Q: What does HSE06 give for LiCoSO5H [P2_1/c, No. 14]?
A: The calculated band gap is 4.79 eV.

Q: What does HISS give for the PdTa5(1 1 0) surface [P4/mmm, No. 123] (t_film = 9.3 Å)?
A: The calculated band gap is 0.00 eV.

Task: estimate the r2SCAN+rVV10 result for Mn2ZnTe4 [Fd-3m, No. 227].
Answer: calculated band gap 0.00 eV

Q: What does HSE06 give for CeKSiSe4 [P2_1, No. 4]?
A: The calculated band gap is 2.94 eV.

Task: estimate the HSEsol result for TiBeCu2Te4 [P-42m, No. 111].
Answer: calculated band gap 1.66 eV

Task: estimate the r2SCAN+rVV10 result for Y2OI3 [C2/m, No. 12].
Answer: calculated band gap 0.57 eV

Q: What does HISS give for Y2Pt2In [Immm]?
A: The calculated band gap is 0.00 eV.

Q: What does HSE06 give for BaWTeO5F2 [P21/c]?
A: The calculated band gap is 4.55 eV.

Task: estimate the HISS result for Au3Rb5O2 [Pbam, No. 55].
Answer: calculated band gap 2.30 eV

Experimentally, unstrained NbAs2 (C2/m) has a band gap of 0 eV (a metal, no gap).
Task: estimate the SOGGA result for NbAs2 (niobium diarsenide) [C2/m, No. 12] (-3% equibiaxial strain in (100), other strain components zero).
Answer: calculated band gap 0.00 eV

Q: What does r²SCAN give for AlCsPH [P6_3mc, No. 186]?
A: The calculated band gap is 2.06 eV.

Task: estimate the HSE06 result for C7H12O6 [P21].
Answer: calculated band gap 5.79 eV

Task: estimate the G0W0 with spin-orbit coupling result for GaMgAgSe3 [Cm, No. 8].
Answer: calculated band gap 1.59 eV

Task: estimate the HSE06 result for ordered Ge0.75Si0.25O2 [P3_221, No. 154].
Answer: calculated band gap 5.85 eV

In experiments on ScVO4 (I41/amd), the optical gap is 3.49 eV (77 K, lowest band of the luminescence excitation spectrum).
Task: estimate the HSE06 result for ScVO4 (scandium orthovanadate) [P2/c, No. 13].
Answer: calculated band gap 3.37 eV

Q: What does PBEsol give for Ga4NP3 [P3m1]?
A: The calculated band gap is 0.00 eV.

Q: What does r²SCAN give for MnCoAl2 [P4/mmm]?
A: The calculated band gap is 0.00 eV.

Q: What does r²SCAN give for Bi2AlZr4N2 [P6_3/mmc, No. 194]?
A: The calculated band gap is 0.00 eV.

As measured, PtCo (phase not stated) has a band gap of 0 eV (metallic, no gap).
Q: What does r²SCAN give for L10 PtCo [P4/mmm, No. 123]?
A: The calculated band gap is 0.00 eV.

Task: estimate the GW (G0W0 from r2SCAN) result for CdZn2BeSe4 [P-42m, No. 111].
Answer: calculated band gap 2.74 eV

Task: estimate the r²SCAN result for Ho2Cu2O5 [Pna21] (remark: 4f levels left out).
Answer: calculated band gap 1.46 eV

Q: What does HSE06 give for C2H9N4O4P [Cc]?
A: The calculated band gap is 6.50 eV.

Q: What does r²SCAN give for Pt6Ni5Zr [Cmmm, No. 65]?
A: The calculated band gap is 0.00 eV.

Q: What does HSE06 give for Ti8CoIr [P21/m]?
A: The calculated band gap is 0.00 eV.